Computed values

AM05 gives tetragonal Hf<sub>3</sub>ScAg<sub>4</sub> (space group I4mm) (remark: doubtful: it includes the strain energy of another functional's geometry) a formation energy per atom of -0.14 eV/atom.
HSE06, as a correction to r²SCAN predicts that the (110) surface of orthorhombic Ge<sub>2</sub>ON<sub>2</sub> (space group Cmc2<sub>1</sub>) (atoms: as cut) has a HSE06 depth of the valence band maximum below the vacuum level of 7.31 eV and a surface electron affinity (EA) from the HSE06 hybrid functional of 2.86 eV.
r²SCAN+rVV10 with HSE06 band edges predicts that C222<sub>1</sub> Y<sub>3</sub>TaO<sub>7</sub>(010) covered by P4/nmm SnO(001) has a hole barrier from SnO into Y<sub>3</sub>TaO<sub>7</sub> of 2.64 eV and an electron barrier from Y<sub>3</sub>TaO<sub>7</sub> into SnO of -2.19 eV.
When AlTaO4 (C2/m) is measured, the volume is 11.73 Å³/atom (diffraction). DFT (r2SCAN) predicts that tetragonal aluminium tantalate (space group P-42<sub>1</sub>m) has a volume per atom of 10.3 Å³/atom.
DFT (r2SCAN) predicts that WRh (space group Pmma) has an electronic DOS in a window of about ±0.2 eV centered on the Fermi energy of 0.712 states/eV per atom, a Fermi-surface average of v<sub>F</sub> of 5.394 10⁵ m/s, a Hill shear modulus of 153.2 GPa, a Young's modulus E in the Hill approximation of 395.3 GPa, a Poisson's ratio (Hill) of 0.290 and an isotropic aggregate V<sub>P</sub> of 5.640 km/s.
DFT (r2SCAN) predicts that LaPt2Ga (space group Pnma) has a calculated E<sub>g</sub> of 0.00 eV.
DFT (r2SCAN) predicts that hexagonal americium(III) chloride (space group P6<sub>3</sub>/m) has an electron effective mass for density of states calculations of 19 m0, a CB effective density of states at 300 K of 2e+21 cm^-3, an E(next same-spin CB) − E(lowest CB) of 0.00 eV, a separation between the spin-up and spin-down conduction band minima of 2.60 eV, an effective hole mass of 3.5 m0 and a m<sub>dh</sub>* of 2.2 m0.
DFT (r2SCAN) gives CaVOSe2 (space group C2/m) a degree of spin polarization of the current of 29 %.